First-principles data

Cs2MgU2S6 (C2/m); r2SCAN+rVV10; spin polarisation of current 100 %
CuAu2Zn8 (C2/m); r2SCAN; colour CIELAB (L*) 86; colour CIELAB (a*) 6; colour CIELAB (b*) 3; colour CIELAB (C*) 7
CoPtTe4 (2L); r2SCAN+rVV10 (remark: this method failed a lab check: work of separation); work of separation 0.704 J/m²
BaAgTeCl (P4/nmm); r2SCAN+rVV10; energy above hull 2 meV/atom; cohesive energy 4.01 eV/atom; density 5.93 g/cm³; formation energy with spin-orbit coupling -1.703 eV/atom
RhCu2In (Cmmm); r2SCAN+D3(BJ)-ATM; volume 14.1 Å³ per atom
Rb3Na4Au4 (Immm); r2SCAN; states at the Fermi level per eV per atom of its element (Au 5d) 0.013
Cd2SnO4 (110) surface (Pbam), t_film = 9.7 Å; vdW-DF3-opt2; surface ionization energy 5.44 eV
RaTiF6 (R-3m); r2SCAN; mean Bader charge (Ra) 1.82 e; mean Bader charge (Ti) 2.54 e; mean Bader charge (F) -0.73 e
B1 ScS; r2SCAN; electrons per atom (filled shells, Sc 3d) 2.0; electrons per atom (filled shells, S 3p) 4.8; band centre from the Fermi level (filled shells, S 3p) -5.70 eV
Fr2Cu2HfSe4 (C222); r2SCAN+rVV10; energy above hull 3 meV/atom; density 6.86 g/cm³; formation energy with spin-orbit coupling -1.128 eV/atom
K3Sc2MoO6 (C2/m); r2SCAN+U; quadrupole coupling size (Mo) 1.47 MHz; highest NQR line (Mo) 0.442 MHz
CaCuO2 (112) surface (P4/mmm); r2SCAN; surface energy 1.11 J/m²
K2Sn2S5 (C2/c), holes; r2SCAN + spin-orbit coupling; Seebeck coefficient at 600 K (doping 1e+18 per cm³) 685 μV/K; Seebeck coefficient at 600 K (doping 1e+19 per cm³) 487 μV/K; Seebeck coefficient at 600 K (doping 1e+20 per cm³) 291 μV/K; Seebeck coefficient at 600 K (doping 1e+21 per cm³) 117 μV/K
LiC2O2 (C2/m); MACE-MPA-0 (machine-learned potential); volume 11.7 Å³ per atom
In2Te3 (I41md), indium self-interstitial (In_{i}); r2SCAN+rVV10 with HSE06 band edges (remark: further charges may be stable); transition level above valence band (+1/0) 1.85 eV; transition level below conduction band (+1/0) 0.06 eV
orthorhombic CoTe2 (Pnnm); r2SCAN+rVV10; largest atomic moment 1.15 μB; magnetisation 0.18 T; size of the spin polarisation at Fermi level 100 %; lead of parallel spins over the best other order 87 meV per magnetic atom
MnNi5 (Cmmm); HSEsol; net magnetic moment 1.28 μB per atom
Sr2Bi2Te5 (P-3m1); HSE06; computed band gap 1.08 eV
Mg3AgAl3Ge2 (P-62m); r2SCAN; unscreened plasma energy of free electrons 4.32 eV; lowest plasmon 14.84 eV; sunlight absorbed by an opaque piece 39 %; daylight through a 10 nm film 12 %; width of hyperbolic range 0.00 eV; mean interband ε2 from 800 to 2500 nm 26
YN (100) (Fm-3m)/Ag2O3 (010) (Fdd2); r2SCAN+rVV10; work of separation 3.49 J/m²; shortest distance across 1.44 Å; interface dipole -2.39 eV
C12H12AgK5N2O22S4 (P-1); r2SCAN+rVV10 shifted to the HSE06 gap; refractive index at long wavelengths 1.77; electronic permittivity 3.14; refractive index at 589 nm 1.87; birefringence at long wavelengths 0.323; birefringence at 589 nm 0.483; Abbe number 6.2
Mg3ZnGa2 (Cmmm); r2SCAN; mean Bader charge (Mg) 1.52 e; mean Bader charge (Zn) -1.36 e; mean Bader charge (Ga) -1.60 e
C10H10Cl4N2Pt (C2/m), P = 1.5 GPa; r2SCAN+rVV10; volume 10.7 Å³ per atom [experiment: C10H10Cl4N2Pt (C2/m) at ambient pressure: volume = 11.74 Å³/atom (173 K, diffraction)]
Mn6Ge2B (0001) surface (P-62m), outermost layer Mn3B, subsurface Mn3Ge2; r2SCAN; work function 3.31 eV